silicon phosphide [R-3m] was studied in PBEsol0, where its calculated energy band gap equals 1.57 eV. Measurements on SiP (Cmc21) find a band gap of 1.71 eV.
TiNbS4 [P-1] was studied in optB86b-vdW, where its calculated energy band gap equals 0.00 eV.
Ag2CeRb2Se4 [C2/m] was studied in HSE06 hybrid DFT, where its calculated energy band gap equals 1.13 eV.
Within SOGGA11, MnCoBi3 [Cmmm] (+1.8% shear strain between [001] and [010]) is found to have a calculated energy band gap of 0.00 eV.
Within DFT (PBEsol), Cu5Zr [F-43m] is found to have a calculated energy band gap of 0.00 eV.
Within DD-r²SCANH with spin-orbit coupling, imiterite (HgAg2S2) is found to have a calculated energy band gap of 1.52 eV.
GaCdInF6 [P312] was studied in PBE0+SOC, where its calculated energy band gap equals 4.41 eV.
Sn3InLu2O6 [C2/m] was studied in HSE06 hybrid DFT, where its calculated energy band gap equals 0.00 eV.
Within HSE06 hybrid DFT, Tc3HfCu3CaO12 [R-3] is found to have a calculated energy band gap of 1.92 eV.
Within GW (G0W0 from r²SCAN), NbRb3SeTe3 [R3m] (+2.4% biaxial strain in the (0001) plane, other dimensions held) is found to have a calculated energy band gap of 2.75 eV.
Li2NiIn [F-43m] was studied in r²SCAN+rVV10, where its calculated energy band gap equals 0.00 eV.
Within r2SCAN meta-GGA, AuSc4S2 [Cmcm] is found to have a calculated energy band gap of 0.00 eV.
Within HSE06 hybrid DFT, a (100)-oriented CdCs2GeTe4 surface [I-42m] (13.5 Å film) is found to have a calculated energy band gap of 1.89 eV.
Cd4Be2STe5 [P3m1] was studied in DD-RSH-CAM, where its calculated energy band gap equals 1.62 eV.
Ag10Pd2Sr [Fmmm] was studied in r2SCAN meta-GGA, where its calculated energy band gap equals 0.00 eV.
CsSnI3 [Pnma] was studied in HSE06, corrected for spin-orbit coupling (remark: it relaxed far from the starting structure), where its calculated energy band gap equals 0.86 eV.